First-principles data

formula  symmetry  system  method  remark  cell volume per atom [A^3/atom]  observed
hexagonal B4 Ge1 Hf3  P-6m2  -  GGA-PBEsol  -  11.9  -
tetragonal mercurous iodide  I4/mmm  biaxial ε<sub>∥</sub> = -1%, (001) plane  vdW-DF-cx  doubtful: it relaxed to a cell whose proportions differ from the given one's by over 8%  32.8  unstrained HgI (I4/mmm): volume 34.92 Å³/atom (150 K, diffraction)
PrNi3  R-3m  -  r²SCAN  -  14.9  -
orthorhombic Bi2 Pu1  Cmcm  -  r²SCAN+rVV10  -  29.6  -
YPd5Ge  P4/mmm  -  r²SCAN+rVV10  -  16.6  -
monoclinic Al2 Br1 Cu1 Se3  Cm  -  DFT-LDA  -  23.3  -
tetragonal Au4 Mg3 Ta5  P4/mmm  -  GGA-PBEsol  -  17.5  -
tetragonal Co2 Ge1 Ni2 Si1  P4mm  -  HISS  doubtful  12.3  -
hexagonal Ag1 Pr1 Sn1  P6<sub>3</sub>mc  -  r²SCAN  -  25.8  -
monoclinic Co1 Ge1 Zr2  P2<sub>1</sub>/m  biaxial ε<sub>∥</sub> = +1%, (010) plane  PET-OMat-S (machine-learned potential)  -  18.1  -
monoclinic Al2 Ga3 In1 Te6  Cm  -  rev-vdW-DF2  -  31.7  -
Ga3Al2P5  I-4m2  -  r²SCAN+D3(BJ)+SOC  -  20.1  -
Mg3BeAs2O  P4/mmm  -  HSE  -  18.7  -
hexagonal Cu2 Ir1  P-62m  -  GGA-PBEsol  -  12.8  -
orthorhombic Cu2 Ru1  Cmcm  -  AM05  -  12.2  -
orthorhombic copper germanium sulfide  Imm2  biaxial ε<sub>∥</sub> = +1%, (001) plane  r²SCAN  -  18.4  -
SrIn2H2  P-3m1  -  PET-OMat-S (machine-learned potential)  -  19.8  -
C49 zirconium disilicide  -  -  r²SCAN  -  16.8  volume 16.79 Å³/atom (diffraction)
TaMoPt2  Cmmm  -  GGA-PBEsol  -  15.4  -
rhombohedral Li2 Mn1 Pd3  R-3m  -  r²SCAN  -  14.3  -
Rb2NaHoCl6  I4/m  -  r²SCAN+rVV10  -  28.6  -
CaCu5-type YFe5  P6/mmm  -  r²SCAN  -  14.9  volume 13.90 Å³/atom (diffraction)
K2Li4LaAcAs4  C2/m  +0.5% biaxial strain in the (001) plane  GGA-PBEsol  -  24.8  -
trigonal P2 Pd2 Ta1  P-3m1  -  HSE  -  15.6  -
trigonal dimolybdenum carbide  P-3m1  -  rev-vdW-DF2  -  12.5  -
Rb3Y3NpTe8  R-3m  -  r²SCAN+rVV10  -  38.8  -
Mo3CoPt2  Pmma  -  GGA-PBEsol  -  14.1  -
trigonal La4 O27 Ti2 W7  P321  -  r²SCAN  -  13.1  -
orthorhombic C1 N1 Ti2  Imma  -  r²SCAN  -  9.8  -
tetragonal Al3 Ni1 Ru2  P4/mmm  +1.6% axial strain in the [001] direction  GGA-PBEsol  -  12.8  -
orthorhombic Al2 C1 N1  Pmc2<sub>1</sub>  spin-restricted  r²SCAN  -  11.3  -
orthorhombic Ga1 P3 Sr3  Cmce  -  r²SCAN+rVV10  -  26.4  volume 26.57 Å³/atom (200 K, diffraction)